Computed values

Within r2SCAN+rVV10, ZnGaPS (R3m) (temperature: 300) is found to have a lattice thermal conductivity κL in the c direction at room temperature from the phonon BTE with the r2SCAN functional of 36.05 W/m-K.
Pb₂TeSe (R3̄m) (temperature: 300) was studied in r2SCAN+rVV10, where its lattice thermal conductivity κL in the c direction at room temperature from the phonon BTE with the r2SCAN functional equals 1.26 W/m-K. Experiment gives PbTe0.5Se0.5 (alloy, Fm-3m) a thermal conductivity of 0.88 W/(m K) (295 K, less the electrons' part).